First-principles data

| Formula | Space group | System | Theory | Remark | Result | experimental value |
|---|---|---|---|---|---|---|
| BaSrCl2F2 | P4mm | - | r2SCAN meta-GGA | - | mean atomic volume 21.6 Å³/atom | - |
| Gd3Pd2 | Pbam | (120) surface | r2SCAN meta-GGA | - | E_ads(H) from r2SCAN -1.02 eV; E_ads(N) from r2SCAN -3.06 eV; hydrogen adsorption energy minus nitrogen adsorption energy with the r2SCAN meta-GGA functional 2.041 eV | - |
| BiGeScTe4 | - | nanosheet, ε_biax = +3% in plane | vdW-DF2 | doubtful | electron affinity (EA) 5.50 eV | - |
| Cl4CoCsTl | P21/m | - | r²SCAN+U+rVV10 | - | V_zz(Co) -0.55 ×10²¹ V/m²; asymmetry parameter η of the Co EFG tensor 0.86; magnitude of e²qQ/h at the Co site 5.54 MHz; highest nuclear quadrupole resonance frequency of cobalt 1.09 MHz | - |
| CdGaAlSTeSe2 | P1 | - | r²SCAN+D3(BJ) | doubtful: it includes the strain energy of another functional's geometry | CdGaAlSSe3–CdGaAlSTe3 mixing energy (P1 endmembers as reference) 8.778 meV per atom | - |
| HfTiMn | Amm2 | - | r2SCAN meta-GGA | - | Hf 5d projected DOS at the Fermi level (states/eV per Hf atom) 0.84; Ti 3d projected DOS at the Fermi level (states/eV per Ti atom) 1.03; Mn 3d projected DOS at the Fermi level (states/eV per Mn atom) 0.69 | - |
| Sc3RuZn8 | R3m | - | r2SCAN meta-GGA | - | elastic modulus c11 196 GPa; elastic modulus c12 65.1 GPa; elastic modulus c13 56.5 GPa; elastic modulus c33 177 GPa; elastic modulus c44 68.0 GPa; elastic modulus c14 -2.9 GPa | - |
| Ba2Nb6O21Te2 | C2/m | - | r2SCAN meta-GGA | - | energy above the ground-state hull 0.0 meV per atom; E_coh per atom 6.13 eV atom⁻¹; mass density 5.16 g/cc; formation energy with SOC -2.675 eV atom⁻¹ | - |
| AgTi7 | Fm-3m | - | AM05 | doubtful: the average over energy may be far from the value at the Fermi level itself, and can even change the other way | DOS within ~0.2 eV of E_F 1.907 states/eV per atom | - |
| CaF2OPt | Pmm2 | - | r2SCAN meta-GGA | - | ΔH_f -2.66 eV atom⁻¹ | - |
| Mg2TiO3(SeO3) | P-1 | no spin | r²SCAN+rVV10 | - | computed energy band gap 3.54 eV | - |
| Au6MgPd5 | Immm | - | r2SCAN meta-GGA | - | imaginary dielectric function ε_2 (interband only) at 3 eV 11; imaginary dielectric function ε_2 (interband only) at 5 eV 5.0 | - |
| AgAlH6Rb2 | I4/mmm | - | r2SCAN meta-GGA | - | ΔE(VB1–VB2) 2.79 eV | - |
| V2CrFe | Fm-3m | - | r2SCAN meta-GGA | - | largest atom-resolved magnetic moment 2.32 μ_B; volume magnetization μ_0M 0.13 T; unsigned degree of spin polarisation at E_F 14 % | - |
| cubic gallium arsenide | - | complex of B substituting for Ga and S substituting for As | HSE06 hybrid DFT | - | (+/0) donor level above the valence band 1.19 eV; (+/0) donor level below the conduction band 0.16 eV | - |
| Al2SeSi2Te | P2/m | - | HSE06 hybrid DFT | - | computed smallest valence-to-conduction band gap at the same k-point 1.838 eV | - |
| AlSiY | P-6m2 | - | r2SCAN meta-GGA | - | mean atomic volume 20.1 Å³/atom | AlSiY (Cmcm): volume 19.57 Å³/atom (diffraction) |
| Fe7Ni | I4/mmm | - | r2SCAN meta-GGA | - | magnetic moment at the Ni site 1.08 μ_B | - |
| AuCu2Pd6Zn3 | Cmmm | - | MACE-MPA-0 (machine-learned potential) | - | polycrystalline shear wave velocity 1.959 km/s; elastic Debye temperature θ_D 268.4 K | - |
| delafossite AgO2Rh | R-3m | hole carriers | r²SCAN + SOC | The undoped crystal's own electrons and holes change the coefficient by 10 μV/K or more up to 10¹⁸ per cm³ at 600 K and up to 10¹⁹ at 900 K, and the second set's often at heavier doping and lower temperature too. Those values, of which some even have their sign reversed, hang on the gap, and on giving electrons and holes the same relaxation time. r2SCAN usually makes a gap too narrow. HSE06 gives these bands a gap of 2.12 eV | maximum power factor divided by relaxation time at room temperature 37 ×10¹⁰ W/(m K² s); maximum power factor divided by relaxation time at 600 K 67 ×10¹⁰ W/(m K² s); maximum power factor divided by relaxation time at 900 K 80 ×10¹⁰ W/(m K² s) | - |
| hexagonal rubidium zinc fluoride | - | - | r2SCAN meta-GGA | - | wavenumber ν̃ of the most intense IR line 203 cm^-1; maximum IR mode intensity 255 km/mol; combined IR intensity of all vibrational modes 971 km/mol; highest longitudinal-optic (LO) polar mode frequency 478 cm^-1 | - |
| BaO2Rb2 | P21/c | - | HSE06 hybrid DFT | - | computed energy band gap 2.92 eV | - |
| Cd2SnSiAs4 | I-4 | - | HISS | - | mean atomic volume 25.7 Å³/atom | - |
| C3NTi4 | Pm-3m | - | r2SCAN meta-GGA | - | average self-force constant of Ti 267 N/m; average self-force constant of C 261 N/m; average self-force constant of N 226 N/m | - |